Calculated properties

Hf2PtS4Se2 (C2/m) / rVV10 / wavenumber of the lowest-lying optical phonon at the Brillouin zone centre (negative if imaginary): 33.12 1/cm
AgAu4Sn (F-43m, No. 216) / DFT-r2SCAN / volume per atom: 19.8 Å^3/atom
ordered Ni2Sb0.5As0.5 (Imma, No. 74) / DFT-r2SCAN / nickel 3d occupation number per atom: 8.9 / occupied Ni 3d band center relative to the Fermi level: -1.90 eV / antimony 5s occupation number per atom: 1.7 / occupied Sb 5s band center relative to the Fermi level: -10.37 eV / antimony 5p occupation number per atom: 3.5 / occupied Sb 5p band center relative to the Fermi level: -4.54 eV
LaYPt2Si2 (P-3m1) / DFT-r2SCAN / N(E_F): 0.70 per eV per atom
Zr6WIr5 (Immm, No. 71) / DFT-r2SCAN / volume per atom: 17.9 Å^3/atom
C13H12N2O2 (P-1, No. 2) / r²SCAN+rVV10 / Bader partial charge averaged over C sites: 0.31 e / Bader partial charge averaged over H sites: 0.06 e / Bader partial charge averaged over O sites: -1.12 e / Bader partial charge averaged over N sites: -1.24 e
Fe2Co2Ni2GaAl (P-4m2, No. 115) / DFT-HSE06 / calculated bandgap E_g for a single spin orientation: 1.63 eV
AlN (P42/mnm, No. 136), at 12 GPa / DFT-r2SCAN (remark: doubtful: the pseudopotential, basis or grid may have caused an error) / wavenumber of the lowest-lying optical phonon at the Brillouin zone centre (negative if imaginary): 120.0 1/cm
BaSi2S5 (Fd-3m) / r²SCAN+rVV10 / electron DOS mass m_de: 0.48 m₀ / 300 K effective density of conduction-band states N_C: 8.4e+18 cm⁻³ / energy difference between the first and second conduction bands: 0.37 eV / m_h: 1.5 m₀ / valence band DOS mass: 4.3 m₀ / hole effective density of states (Nv) at 300 K: 2.3e+20 cm⁻³
L12 Cu3Au, isolated Ta impurity / DFT-r2SCAN (remark: it replaces Au; with a chemical potential of -0.17 eV for the replaced atom) / ΔH_sol (elemental solute reference): 1.26 eV
Sc incorporated on Al or Ga sites at the Al0.25Ga0.75As/GaAs(001) heterojunction interface, 0.78 x 10^14 cm^-2 / DFT-r2SCAN / segregation energy E_seg from the GaAs interior: -0.06 eV / segregation energy E_seg from the Al0.25Ga0.75As interior: 0.00 eV / change in the band offsets of Al0.25Ga0.75As relative to GaAs: 0.00 eV
CuMg2InS4 (I-42m, No. 121), free carriers (electrons) / r²SCAN + spin-orbit coupling / thermopower S with 1e+18 carriers/cm³ at 900 K: -458 μV K⁻¹ / thermopower S with 1e+19 carriers/cm³ at 900 K: -265 μV K⁻¹ / thermopower S with 1e+20 carriers/cm³ at 900 K: -107 μV K⁻¹
Ti3AlC2 (P63/mmc, No. 194) / BEEF-vdW / a-axis length: 3.077 Å / c: 18.646 Å [experimental value: a = 3.079, c = 18.589 Å (polycrystal, Rietveld refinement)]
K2NaNiF6 (I4/mmm) / DFT-HSE06 / calculated VBM–CBM gap: 2.82 eV
CrOsCo4Al2 (R-3m, No. 166) / DFT (LDA) / magnetic moment: 0.91 μB/atom
NaNpGeO5 (C2/c) / r²SCAN shifted to the HSE06 gap / direct optical absorption onset E_onset at 1 μm⁻¹: 3.48 eV / calculated absorption onset energy minus bandgap: 0.15 eV / direct optical absorption onset E_onset at 10 μm⁻¹: 5.17 eV / direct contribution to the absorption coefficient at 589 nm: 0.00 per μm / ideal solar cell efficiency η (thickness L = 0.5 μm, direct absorption): 1.2 %